First-principles data

With HSE06, we obtain for MgBeZn₂Se₄ [I-42m] a theoretical direct gap E_g,dir of 3.149 eV and a hole conductivity effective mass (directional harmonic mean) of 0.365 m0. Calculations on Ba₃SnS₄ [Pmm2] (at 4 GPa) with HSE06 yield a theoretical direct gap E_g,dir of 1.613 eV. Calculations on SrPbSSe [P4/mmm] with HSE06 yield a theoretical direct gap E_g,dir of 1.418 eV. With HSE06+D3(BJ), we obtain for InGaSSe [R3m] (-1% biaxial strain in the (0001) plane) a theoretical direct gap E_g,dir of 1.728 eV. Experimentally, Ba2In2O5 (Ima2) has an optical gap of 2.94 eV (at an unstated temperature, by diffuse reflectance spectroscopy, on a polycrystal). Calculations on Ba2In2O5 [P4/mmm] with r2SCAN+rVV10 yield a theoretical direct gap E_g,dir of 1.304 eV. With HSE06, we obtain for Ga₄GeSb₂Se [I-42m] a theoretical direct gap E_g,dir of 0.617 eV and a hole conductivity effective mass (directional harmonic mean) of 0.100 m0. Calculations on Ga2AlAs3 [P3m1] with r²SCAN yield a theoretical direct gap E_g,dir of 1.246 eV. Calculations on Ba₂YAsO₆ [Fm-3m] (on the lattice of Ba2ScAsO6) with DD-RSH-CAM yield a theoretical direct gap E_g,dir of 7.573 eV.